YbPd2Sn (Fm-3m, 16 atoms per cell, powder X-ray diffraction) by measurement -> unit cell volume 295 Å³
La3Ni4P4O2 (tetragonal Pr3Cu4P4O2-type, I4/mmm, Z = 2, 298 K, powder neutron diffraction) by measurement -> unit cell volume 421 Å³
Ho2O3 (I213, Z = 16, diffraction) by measurement -> unit cell volume 1180 Å³
UO3 (δ, Pm-3m, 4 atoms per cell) by measurement -> unit cell volume 71 Å³